Computed values

## YAg (Pm-3m)
PBEsol results
bulk modulus: 75 GPa
experimental value: bulk modulus = 70.1 GPa (single crystal, from measured single-crystal elastic constants)

## alpha-SrSi2
HSE06 with spin-orbit coupling results
spin–orbit lowering of the HSE06 gap E_g: 0.00 eV

## HgCdS2 (R-3m)
HSE06 results
calculated VBM–CBM gap: 1.7 eV

## LiIn2Ge (Fm-3m)
PET-MAD-S 1.6 (machine-learned potential) results
lowest optical phonon frequency at Γ (imaginary shown as negative): 53.36 cm-1

## B1 HfC
PBEsol results
electronic density of states near the Fermi level (within about 0.2 eV): 0.144 states/eV per atom
arithmetic mean of the Voigt and Reuss shear moduli: 194.9 GPa
E_VRH: 466.1 GPa
stiffness matrix element C11: 556.3 GPa
stiffness matrix element C12: 105.0 GPa
stiffness matrix element C44: 176.7 GPa
experimental value: shear modulus = 195 GPa (B1 NaCl, 298 K), Young's modulus = 421 GPa (298 K), C11 = 500 GPa, C12 = 114 GPa (B1 NaCl, 298 K), C44 = 180 GPa (B1 NaCl, 298 K)

## 2H-AgGaO2
r2SCAN results
remark: doubtful
hole effective mass (harmonic mean over directions): 1.330 m_e

## Ta2AsP (P-6m2)
PBEsol results
lowest optical phonon frequency at Γ (imaginary shown as negative): 154.6 cm-1

## LiBr3·H2O (Cm)
HSE06 results
calculated smallest direct gap: 3.11 eV